DFT results

PbSnLi8O8 in #38 by HSE -> density 4.404 g/cm³, mean distance to the nearest neighbour 1.950 Å, lattice constant a 6.437 Å, lattice constant b 8.216 Å, lattice constant c 7.263 Å, mean distance from the Pb site to its 4 nearest neighbours 2.058 Å
Ir6Ca5O18 in #204 by r²SCAN -> largest atomic moment 0.54 μB, magnetisation 0.06 T, size of the spin polarisation at Fermi level 63 %, lead of parallel spins over the best other order -24 meV per magnetic atom
SnGaScCaBaO3 (102) surface in #129 by r²SCAN (remark: perhaps lowered by a distortion) -> surface energy 0.72 J/m2
AlAg3 in #44 by r²SCAN -> colour CIELAB (L*) 84, colour CIELAB (a*) 8, colour CIELAB (b*) 1, colour CIELAB (C*) 8
BaSnSeS in P63mc by r2SCAN+rVV10 and r2SCAN -> electron Frohlich coupling 2.28, electron polaron binding 45 meV, electron polaron mass 1.9 m_e, hole Frohlich coupling 0.881, hole polaron binding 17 meV, hole polaron mass 0.23 m_e
Cu2EuGe2 in #139 by r²SCAN -> unscreened plasma energy of free electrons 4.41 eV, least unscreened plasma energy over polarisations 3.82 eV, lowest plasmon 14.89 eV, sunlight absorbed by an opaque piece 43 %, daylight through a 10 nm film 36 %, width of hyperbolic range 0.00 eV
InCd2AgS4 in #121 by r2SCAN+rVV10 -> energy of formation -0.67 eV/atom
Zr4C3Sb in #194 by r²SCAN -> band centre from the Fermi level (filled shells, Sb 5p) -3.68 eV
C7H12N2O3 in P-1 by r2SCAN+rVV10 -> elastic constant (C24) -1.0 GPa, elastic constant (C25) -0.2 GPa, elastic constant (C26) -0.3 GPa, elastic constant (C34) 3.5 GPa, elastic constant (C35) 1.2 GPa, elastic constant (C36) -1.3 GPa
Ir3ZrMg2 in #65 by r²SCAN -> elastic constant (C44) 99.0 GPa, elastic constant (C55) 97.6 GPa, elastic constant (C66) 68.9 GPa
amorphous O62.5Al25Ti12.5 by r2SCAN+rVV10 (remark: a learned potential made the glass) -> density 3.47 g/cm³
CaY2Zn2 in Cmcm by r²SCAN -> mean Bader charge (Ca) 1.28 e, mean Bader charge (Y) 0.91 e, mean Bader charge (Zn) -1.54 e
MnSc2Si3 in #194 by r²SCAN -> states at the Fermi level per eV per atom of its element (Sc 3d) 0.54, states at the Fermi level per eV per atom of its element (Mn 3d) 0.76, states at the Fermi level per eV per atom of its element (Si 3p) 0.11
Al6Rh5 in #71 by r²SCAN -> reflectance (450 nm) 43 %, reflectance (550 nm) 57 %, reflectance (633 nm) 59 %, reflectance (650 nm) 59 %
In4Pd4Ba in #87 by r²SCAN -> interband ε2 (3 eV) 12, interband ε2 (5 eV) 3.8
La2IrIn8 in P4/mmm by r²SCAN -> rms displacement at 298 K (La, c) 0.080 Å, rms displacement at 298 K (La, perpendicular to c) 0.077 Å, rms displacement at 298 K (Ir, c) 0.088 Å, rms displacement at 298 K (Ir, perpendicular to c) 0.075 Å, rms displacement at 298 K (In, c) 0.102 Å, rms displacement at 298 K (In, perpendicular to c) 0.107 Å
Tl3CuF6 in R-3m by r²SCAN -> nearest neighbours (Cu–F) 1.91 Å, nearest neighbours (Tl–F) 2.58 Å
Sc4SbS2 in #12 by r²SCAN -> shear modulus 39 GPa, Young's modulus 98 GPa
Ge2ON2 in #36 by r²SCAN -> largest Pockels coefficient 1.57 pm/V, largest n3r 11.9 pm/V, largest n3r over the permittivity along the field 1.57 pm/V
In6PdCa in #123 by GGA-PBEsol -> density of states within about 0.2 eV of the Fermi level 0.325 states/eV per atom
In6Zn2RhZr2 in #123 by r²SCAN -> mean Bader charge (Zr) 1.21 e, mean Bader charge (Rh) -0.95 e, mean Bader charge (Zn) -0.43 e, mean Bader charge (In) -0.10 e
TiZrSe in #129 by r²SCAN -> interband ε2 (0.5 eV) 31, interband ε2 (0.75 eV) 19, interband ε2 (1 eV) 20, interband ε2 (1.25 eV) 25, interband ε2 (1.5 eV) 19, interband ε2 (2 eV) 19
Hf3Ca2S8 in #12, evaluated at temperature T = 300 K by r²SCAN -> lattice thermal conductivity within one 100 nm grain (a) 1.7 W/(m K), lattice thermal conductivity within one 100 nm grain (b) 2.1 W/(m K), lattice thermal conductivity within one 100 nm grain (c) 2.5 W/(m K)
Pb2Zn2Se3Te in Pm by r²SCAN -> hole mass (harmonic mean over directions) 0.724 m_e
Ga2Ca4Si5 in #10 by r²SCAN -> absorption of a small sphere in water (400 to 700 nm) 14 μm²/μm³, absorption of a small sphere in water (700 to 1350 nm) 8.3 μm²/μm³
TaTiB4 in #71 by r²SCAN -> energy of formation -0.94 eV/atom
HfWSi2C4 in P3m1, P3m1 order with 40% unlike pairs by GGA-PBEsol -> volume 12.3 Å³/atom
Cs2Ag2SeS in P21/m by r2SCAN+rVV10 -> electron density of states mass 0.99 m_e, effective density of conduction states at 300 K 2.5e+19 per cm³, distance to the next conduction band 0.20 eV, hole mass 2.9 m_e, hole density of states mass 3.1 m_e, effective density of valence states at 300 K 1.4e+20 per cm³
Pt5Sc6Ge in #10 by r²SCAN -> absorption of a small sphere in water (400 to 700 nm) 25 μm²/μm³, absorption of a small sphere in water (700 to 1350 nm) 5.9 μm²/μm³
VS2O8 in #1 by r2SCAN+U -> volume 13.0 Å³/atom
PbO in #129 by rev-vdW-DF2 -> volume 18.8 Å³/atom; vs measured: volume 19.83 Å³/atom (295 K, diffraction)
Al2SiS in I-42d by r²SCAN -> elastic constant (C11) 103 GPa, elastic constant (C12) 58.5 GPa, elastic constant (C13) 52.2 GPa, elastic constant (C33) 111 GPa, elastic constant (C44) 48.9 GPa, elastic constant (C66) 53.9 GPa